Computed values

We ran DFT (r2SCAN) on trinickel boride (Ni3B) in P21/m, #11 and found that its interband ε2 at 3 eV is 11 and its interband ε2 at 5 eV is 6.8.

We ran DFT (r2SCAN) on Gd5Y11O24 in P1, #1 and found that its Bader volume averaged over Gd sites is 15.2 Å3, its Bader volume averaged over Y sites is 13.0 Å3 and its Bader volume averaged over O sites is 16.2 Å3.

We ran r2SCAN+U+rVV10 on Tl3MnIn3Br8 in R-3m, #166 and found that its E_hull is 72 meV/atom, its theoretical density is 4.98 g cm⁻³ and its heat of formation with spin-orbit effects included is -0.827 eV per atom.

When La8Sn5As in I-4, #82 is calculated with DFT (r2SCAN), the Bader volume averaged over La sites is 26.2 Å3, the Bader volume averaged over Sn sites is 43.3 Å3 and the Bader volume averaged over As sites is 37.1 Å3.

We ran SOGGA on B5N4Sb in I-4m2 and found that its V/N is 8.1 A^3/atom.

When EuCr(PO4)2 in C2/c, #15 is calculated with r2SCAN+U, the main component Vzz of the EFG tensor at Cr is -5.04 ×10²¹ V/m², the Cr-site field-gradient asymmetry parameter is 0.62, the size of the Cr NMR quadrupolar coupling CQ is 18.3 MHz and the Cr NQR frequency ν_NQR (highest line) is 9.71 MHz.

When Tl2SrBr4 in C2/m, #12 is calculated with r2SCAN+rVV10, the hole mass 9° off [10−1] is 1.2 m_e, the m*h,b is 1.8 m_e and the hole mass 12° off [101] is 4.9 m_e.

When Be(HCO3)2 in C2/c is calculated with r2SCAN+rVV10, the theoretical density is 2.19 g cm⁻³, the E_compound − E_competing phases is 16 meV/atom and the cohesive energy (E_coh) is 5.31 eV per atom.

When SnPd7Te8 in Cm (far pair) is calculated with DFT (r2SCAN), the electronic DOS in a window of about ±0.4 eV centered on the Fermi energy is 0.535 states/eV per atom.

When HfCuGe in Pnma, #62 is calculated with DFT (r2SCAN), the avg. Bader charge (Hf) is 1.49 e, the avg. Bader charge (Cu) is -0.41 e and the avg. Bader charge (Ge) is -1.08 e.

When BaIrZnAl2 in P4/mmm, #123 is calculated with DFT (r2SCAN), the absorption cross section per unit volume of a small sphere in water from 400 to 700 nm is 9.5 μm²/μm³ and the absorption cross section per unit volume of a small sphere in water from 700 to 1350 nm is 3.8 μm²/μm³.

When Zr5TaSi4 in P4/m, #83 is calculated with DFT (r2SCAN), the shear modulus μ is 103 GPa, the E-modulus is 252 GPa, the Poisson coefficient is 0.22, the theoretical density is 6.85 g cm⁻³, the bulk modulus under hydrostatic loading is 149 GPa and the universal elastic anisotropy index is 0.23.

When P63/mmc Be(0001) on P63/mmc La(0001) is calculated with r2SCAN+rVV10, the W_sep is 2.81 J/m2, the shortest nearest-neighbor distance across the interface is 2.80 Å and the ΔΦ (Be relative to La) is 2.02 eV.

We ran rev-vdW-DF2 on CsZr4Te2 in Cmcm, #63 and found that its V/N is 35.1 A^3/atom.

When TaFeRuZn in F-43m, #216 is calculated with DFT (r2SCAN), the Fe–Zn nearest-neighbor distance is 2.63 Å, the Ta–Fe nearest-neighbor distance is 2.63 Å and the Ta–Ru nearest-neighbor distance is 2.63 Å.

We ran r2SCAN+U on LuNi7O12 in Im-3, #204 and found that its λ_dip (reflectance) is 500 nm and its reflectivity at the bottom of the spectral dip is 23 %.

When V4WC4 in I4/m, #87 is calculated with DFT (r2SCAN), the lowest optical phonon frequency at Γ (imaginary shown as negative) is 113.0 cm^-1.

We ran DFT (r2SCAN) on Li8CoN3 in C2/m, #12 and found that its E_hull is 0.0 meV/atom, its cohesive energy (E_coh) is 3.08 eV per atom and its theoretical density is 2.02 g cm⁻³.

We ran DFT (r2SCAN) on La2AgGa4Al3 in P-4m2 and found that its bandwidth of hyperbolic dispersion is 0.00 eV and its ⟨ε2^inter⟩ (800–2500 nm) is 43.

We ran DFT (r2SCAN) on Ag3RuO3F3 in R3, #146 and found that its magnetization M is 0.20 μB per atom.

We ran PET-MAD-S 1.6 (machine-learned potential) on RhSn2 in Fm-3m (+2% biaxial strain in the (001) plane) and found that its V/N is 21.6 A^3/atom. Experimentally, unstrained RhSn2 (I4/mcm) has a volume of 19.25 Å³/atom (diffraction).

We ran hybrid DFT (HSE06) on the Sr2AlGeP (010) surface in P21/m, #11 (12.7 Å thin film) and found that its average nearest-neighbour interatomic distance is 2.604 Å, its film thickness measured between the outermost atomic centers is 10.78 Å and its shortest interatomic distance is 2.272 Å.

We ran r2SCAN+rVV10 on C14H14ClNO5 in P21, #4 and found that its E(VB) − E(VB−1) is 0.53 eV.

When Rb2MnSnBr6 in Fm-3m, #225 is calculated with r2SCAN+U+rVV10, the avg. Bader charge (Rb) is 0.89 e, the avg. Bader charge (Mn) is 1.34 e, the avg. Bader charge (Sn) is 1.22 e and the avg. Bader charge (Br) is -0.72 e.

We ran hybrid DFT (HSE06) on Si on Ga's site in GaAl4Sb5 in Imm2 (remark: further charges may be stable) and found that its (-1/+1) transition level above the valence band is 1.48 eV and its (-1/+1) transition level below the conduction band is 0.12 eV.

We ran r2SCAN+rVV10 on Sr5Bi3F in I4/mcm, #140 and found that its n(Bi 6s) per atom summed over filled states is 1.8, its normalized first moment of the occupied Bi 6s projected density of states about the VBM is -10.18 eV, its n(Bi 6p) per atom summed over filled states is 4.9, its normalized first moment of the occupied Bi 6p projected density of states about the VBM is -1.66 eV, its n(F 2p) per atom summed over filled states is 5.8 and its normalized first moment of the occupied F 2p projected density of states about the VBM is -7.52 eV.

When V6IrAu in Pm-3 is calculated with DFT (r2SCAN) (remark: metallic, and in good metals electrons carry most of the heat), the ratio of bulk to shear moduli (K/G) is 1.86, the vl is 5.71 km/s, the S-wave velocity VS is 3.20 km/s, the mean acoustic wave velocity is 3.56 km/s, the θD is 441 K and the minimum phonon thermal conductivity is 1.2 W m⁻¹ K⁻¹.

We ran r2SCAN+rVV10 on RbTlNpSe3 in P21/m, #11 and found that its absolute value of the spin moment μS at the Np site (SOC included) is 2.84 Bohr magnetons.

We ran r2SCAN+rVV10 with HSE06 band edges on a magnesium substitutional on aluminum (Mg(Al)) in CH10AlFN2O6P2 in Cmcm, #63 (remark: further charges may be stable) and found that its zero-phonon transition energy for electron capture by the q = 0 defect is 5.18 eV, its reorganization energy for electron capture by the q = 0 defect is 1.43 eV, its mean phonon energy Eph for capture of an electron by the 0 charge state is 112 meV, its lower bound on the HR factor for electron capture at charge 0 is 12.7, its classical NMP barrier (e⁻ capture, initial charge state 0) is 2.45 eV and its luminescence peak if a centre of charge 0 captures an electron radiatively is 3.75 eV.

We ran DFT-PBEsol on Cu3Au-type VIr3 (2 GPa) and found that its C44 is 294.2 GPa, its Poisson's ratio (Hill) is 0.228, its vL (polycrystal) is 6.012 km/s, its transverse acoustic velocity vT in polycrystalline form is 3.571 km/s and its Debye temperature ΘD from the average sound velocity is 493.1 K.

When ZrGeSe3S in Cmc21 (at 600 K) is calculated with r2SCAN+rVV10, the cubic anharmonic force as a percentage of the harmonic force at classical thermal displacements is 24, the % of heat-carrying phonon scattering from 4ph processes is 11 and the percentage of lattice thermal conductivity from wave-like tunnelling is 3.

We ran HISS on Au3ZnAl2 in P4/mmm and found that its lowest optical phonon frequency at Γ (imaginary shown as negative) is 33.03 cm^-1.